First-principles data

compound, space group, theory, remark, result, observed
CsSnBi, "Cmc21, orthorhombic", r²SCAN, -, "phononic thermal conductivity κ_ph parallel to the crystallographic a axis at room temperature from the BTE at the r2SCAN level 0.19 W/m-K; BTE-calculated b-direction phonon thermal conductivity κ_ph at room temperature in r2SCAN 0.17 W/m-K; lattice thermal conductivity along the c axis at room temperature (BTE, r2SCAN) 0.23 W/m-K; thermal-conductivity-weighted median phonon mean free path at room temperature from r2SCAN BTE calculations 6.3 nm; isotopically pure average lattice thermal conductivity at room temperature (r2SCAN, BTE) 0.20 W/m-K; Γ_4ph/Γ_total of heat-carrying phonons at room temperature (r2SCAN, BTE) 19.0 %", -
La3Ga2AlCr2O12, "P1, triclinic", r²SCAN, without scattering by spins, "phononic thermal conductivity κ_ph parallel to the crystallographic a axis at room temperature from the BTE at the r2SCAN level 3.83 W/m-K; BTE-calculated b-direction phonon thermal conductivity κ_ph at room temperature in r2SCAN 4.01 W/m-K; lattice thermal conductivity along the c axis at room temperature (BTE, r2SCAN) 3.81 W/m-K; isotopically pure average lattice thermal conductivity at room temperature (r2SCAN, BTE) 3.90 W/m-K; lattice contribution to the thermal conductivity at room temperature, maximized over direction (Boltzmann equation, r2SCAN functional) 4.25 W/m-K", -
AgInTe2, "I-42d, tetragonal", r2SCAN+rVV10, -, "phononic thermal conductivity κ_ph parallel to the crystallographic a axis at room temperature from the BTE at the r2SCAN level 1.51 W/m-K; BTE-calculated b-direction phonon thermal conductivity κ_ph at room temperature in r2SCAN 1.51 W/m-K; lattice thermal conductivity along the c axis at room temperature (BTE, r2SCAN) 1.67 W/m-K; thermal-conductivity-weighted median phonon mean free path at room temperature from r2SCAN BTE calculations 85.4 nm; isotopically pure average lattice thermal conductivity at room temperature (r2SCAN, BTE) 1.57 W/m-K; Γ_4ph/Γ_total of heat-carrying phonons at room temperature (r2SCAN, BTE) 35.0 %", "thermal conductivity 0.015 W/(cm K) (chalcopyrite), thermal conductivity 1.57 W/(m K) (polycrystal, 295 K, less the electrons' part, laser flash)"
pyrite-type ZnSe2, -, r²SCAN, -, "phononic thermal conductivity κ_ph parallel to the crystallographic a axis at room temperature from the BTE at the r2SCAN level 1.43 W/m-K; BTE-calculated b-direction phonon thermal conductivity κ_ph at room temperature in r2SCAN 1.43 W/m-K; lattice thermal conductivity along the c axis at room temperature (BTE, r2SCAN) 1.43 W/m-K; thermal-conductivity-weighted median phonon mean free path at room temperature from r2SCAN BTE calculations 11.2 nm; isotopically pure average lattice thermal conductivity at room temperature (r2SCAN, BTE) 1.43 W/m-K; Γ_4ph/Γ_total of heat-carrying phonons at room temperature (r2SCAN, BTE) 12.6 %", -
Cu2Al2Te3Se, "C2, monoclinic", r2SCAN+rVV10, -, "phononic thermal conductivity κ_ph parallel to the crystallographic a axis at room temperature from the BTE at the r2SCAN level 8.66 W/m-K; BTE-calculated b-direction phonon thermal conductivity κ_ph at room temperature in r2SCAN 8.02 W/m-K; lattice thermal conductivity along the c axis at room temperature (BTE, r2SCAN) 8.49 W/m-K; thermal-conductivity-weighted median phonon mean free path at room temperature from r2SCAN BTE calculations 152.8 nm; isotopically pure average lattice thermal conductivity at room temperature (r2SCAN, BTE) 8.57 W/m-K; Γ_4ph/Γ_total of heat-carrying phonons at room temperature (r2SCAN, BTE) 14.8 %", -